DFT results

BaScAgS₂Se (Cmcm), under 3 GPa pressure | DFT (r2SCAN) | frequency of the lowest Γ-point optical mode (negative values denote imaginary frequencies) 47.54 cm-1 | mean electronic dielectric constant ε∞ 7.021 | static refractive index n(0) averaged over directions 2.650
α-GeTe (R3m), +1.8% [112̄0]/[11̄00] shear strain | DFT (r2SCAN) | frequency of the lowest Γ-point optical mode (negative values denote imaginary frequencies) 103.2 cm-1 | average lattice thermal conductivity at room temperature 3.349 W/mK | lattice thermal conductivity κ⊥ (normal to c) at room temperature 4.128 W/mK | κL,c(300 K) 1.792 W/mK | orientation-averaged phonon thermal conductivity at room temperature for isotopically pure material 3.444 W/mK [experiment: GeTe (rhombohedral, R3m): thermal conductivity 8 W/(m K) (300 K, total, p-type with high carrier concentration); unstrained GeTe (R3m): thermal conductivity 1.75 W/(m K) (polycrystal, 295 K, less the electrons' part, laser flash), thermal conductivity 7 W/(m K) (300 K)]
La₃Tl₂Ga (P3̄m1) | DFT-PBEsol | frequency of the lowest Γ-point optical mode (negative values denote imaginary frequencies) 45.91 cm-1
SrTi₂N₃ (Immm) | hybrid DFT (HSE06) | frequency of the lowest Γ-point optical mode (negative values denote imaginary frequencies) 142.8 cm-1
ZrPtSSe₃ (P3m1), under biaxial strain of +2.25% in the (0001) plane | r2SCAN+D3(BJ) | frequency of the lowest Γ-point optical mode (negative values denote imaginary frequencies) 27.45 cm-1
Zr5In (Cmmm) | PET-OMat-S (machine-learned potential) | frequency of the lowest Γ-point optical mode (negative values denote imaginary frequencies) 105.4 cm-1
VSb₂ (I4/mcm), biaxially strained by -3% in the (110) plane, cell otherwise fixed | HISS | frequency of the lowest Γ-point optical mode (negative values denote imaginary frequencies) 135.6 cm-1
K₃Ta₂BiO₉ (P3̄m1), under biaxial strain of +2.25% in the (0001) plane | DFT (r2SCAN) | frequency of the lowest Γ-point optical mode (negative values denote imaginary frequencies) 108.5 cm-1
CoAl5 (P4/mmm) | DFT-PBEsol | frequency of the lowest Γ-point optical mode (negative values denote imaginary frequencies) 75.31 cm-1 | phonon-limited basal-plane resistivity at room temperature 6.836 uOhm cm | c-axis resistivity due to electron-phonon scattering at room temperature 11.97 uOhm cm | EPC constant λ 0.319 | electron mean free path (EMFP) at room temperature 13.32 nm
CSi₃ (P6̄m2), under biaxial strain of +2.25% in the (0001) plane | GFN1-xTB (tight binding) | frequency of the lowest Γ-point optical mode (negative values denote imaginary frequencies) 86.79 cm-1
YIn₃GaN₅ (R3m) | DFT-PBEsol | frequency of the lowest Γ-point optical mode (negative values denote imaginary frequencies) 39.06 cm-1 | average lattice thermal conductivity at room temperature 30.20 W/mK | lattice thermal conductivity κ⊥ (normal to c) at room temperature 37.28 W/mK | orientation-averaged phonon thermal conductivity at room temperature for isotopically pure material 30.58 W/mK
SiS₂ (Ibam) | PET-MAD-S 1.6 (machine-learned potential) | frequency of the lowest Γ-point optical mode (negative values denote imaginary frequencies) -67.36 cm-1
Mn₃Pb (P6₃/mmc) | hybrid DFT (HSE06) (remark: doubtful) | frequency of the lowest Γ-point optical mode (negative values denote imaginary frequencies) 66.47 cm-1
ScHfIrCo (F4̄3m) | DFT (LDA) | frequency of the lowest Γ-point optical mode (negative values denote imaginary frequencies) 133.3 cm-1
Ir₄AgGa₃ (P4/mmm) | PET-MAD-S 1.6 (machine-learned potential) | frequency of the lowest Γ-point optical mode (negative values denote imaginary frequencies) 61.39 cm-1
ScTaRuIn (P4mm) | BEEF-vdW | frequency of the lowest Γ-point optical mode (negative values denote imaginary frequencies) 84.86 cm-1
ZnHfO₃ (R3c) | DFT (r2SCAN) | frequency of the lowest Γ-point optical mode (negative values denote imaginary frequencies) 80.43 cm-1 | mean electronic dielectric constant ε∞ 4.383 | static refractive index n(0) averaged over directions 2.094 | linear birefringence (e-ray index minus o-ray index) -0.031
PdSn₂ (Pnnm) | hybrid DFT (HSE06) | frequency of the lowest Γ-point optical mode (negative values denote imaginary frequencies) 43.38 cm-1
LuCuSe₂ (R3̄m) | optPBE-vdW | frequency of the lowest Γ-point optical mode (negative values denote imaginary frequencies) 49.96 cm-1
Y2PdCd (P4/mmm) | DFT-PBEsol | frequency of the lowest Γ-point optical mode (negative values denote imaginary frequencies) 83.57 cm-1
Sn₃N₄ (Pnma), using the Zr₃N₄ cell parameters | DFT (r2SCAN) | frequency of the lowest Γ-point optical mode (negative values denote imaginary frequencies) -75.88 cm-1
CaSnSb₂O₈ (Cmmm) | DFT (r2SCAN) | frequency of the lowest Γ-point optical mode (negative values denote imaginary frequencies) 94.15 cm-1
antiperovskite Ti₃InN, ε_[001] = +3%, uniaxial | DFT-PBEsol | frequency of the lowest Γ-point optical mode (negative values denote imaginary frequencies) 166.1 cm-1
YAlO₂S (P4mm) | DFT-PBEsol | frequency of the lowest Γ-point optical mode (negative values denote imaginary frequencies) 205.1 cm-1 | mean electronic dielectric constant ε∞ 4.663 | static refractive index n(0) averaged over directions 2.159 | linear birefringence (e-ray index minus o-ray index) -0.012
TeS₂ (C2) | PET-MAD-S 1.6+D3(BJ) (machine-learned potential) (remark: doubtful: it relaxed to a cell whose proportions differ from the given one's by over 8%) | frequency of the lowest Γ-point optical mode (negative values denote imaginary frequencies) 131.0 cm-1
ordered In₀.₂Ga₀.₄Al₀.₄P (I4̄m2) | DFT (r2SCAN) | frequency of the lowest Γ-point optical mode (negative values denote imaginary frequencies) 69.52 cm-1 | average lattice thermal conductivity at room temperature 32.50 W/mK | lattice thermal conductivity κ⊥ (normal to c) at room temperature 39.33 W/mK | orientation-averaged phonon thermal conductivity at room temperature for isotopically pure material 33.28 W/mK
WNi (Cmcm) | PET-OMat-S (machine-learned potential) | frequency of the lowest Γ-point optical mode (negative values denote imaginary frequencies) 75.11 cm-1
IrCu₈ (I4/mmm), ε_[110] = +1.5%, uniaxial | DFT-PBEsol | frequency of the lowest Γ-point optical mode (negative values denote imaginary frequencies) 125.3 cm-1
CsSr₂SbO (P4/mmm) | MACE-MPA-0 (machine-learned potential) | frequency of the lowest Γ-point optical mode (negative values denote imaginary frequencies) -49.50 cm-1
ordered Sn₀.₄Si₀.₁Ge₀.₅ (Imm2), under biaxial strain of -3% in the (010) plane | DFT (r2SCAN) | frequency of the lowest Γ-point optical mode (negative values denote imaginary frequencies) 37.26 cm-1
Sc₃In₃HfSe₈ (R3̄m) | DFT-PBEsol | frequency of the lowest Γ-point optical mode (negative values denote imaginary frequencies) 36.35 cm-1
PdZn₅ (P6̄2m) | hybrid DFT (HSE06) | frequency of the lowest Γ-point optical mode (negative values denote imaginary frequencies) 102.0 cm-1